Formula; Space group; Case; Functional; Remark; Result; measured
tetragonal SrAl4; I4/mmm; -; GGA-PBEsol; -; electron-phonon resistivity at 300 K 20.8 uOhm cm; -
tetragonal GeSiC2; P-4m2; -; GFN1-xTB (tight binding); -; calculated min. direct gap 3.143 eV; -
trigonal Ti7Fe9Al2; P-3m1; -; r²SCAN; -; "ρ 6.62 g cm⁻³; decomposition energy (negative if stable) 30 meV/atom; cohesive energy 4.81 eV atom⁻¹; DOS at the Fermi level 0.31 per eV per atom"; -
cubic Laves phase LuAl2; Fd-3m; -; GGA-PBEsol; -; K_0 89 GPa; -
trigonal ScGaN2; P3m1; -2% biaxial strain in the (0001) plane; r²SCAN; -; "E(ε) − E(0) 8.306 meV/atom; ⟨σ_∥⟩ (tension positive) -5.474 GPa"; -
GaSb, doped with 10^19.6 cm⁻³ Zn, grown at 600 °C with anion share 0.5; -; -; VASP (PBEsol with hybrid band edges); -; "log₁₀ of the valence-band hole concentration in cm⁻³ 19.60; acceptor ionization energy E_A 0.0107 eV; log₁₀ of the concentration of compensating charges in cm⁻³ 15.84; supersaturation (μ − μ_sat) -0.296 eV"; -
alpha-LiGaO2; -; -; evGW0 from r2SCAN; -; evGW0 direct band gap 7.39 eV; LiGaO2 (Pna21): band gap 5.6 eV (powder, optical band gap)
Ag2Al2SSe3; P3m1; -; PET-OMAD-S+D3(BJ) (machine-learned potential); without LO-TO splitting; highest phonon wavenumber at q = 0 (without LO–TO splitting) 522 cm-1; -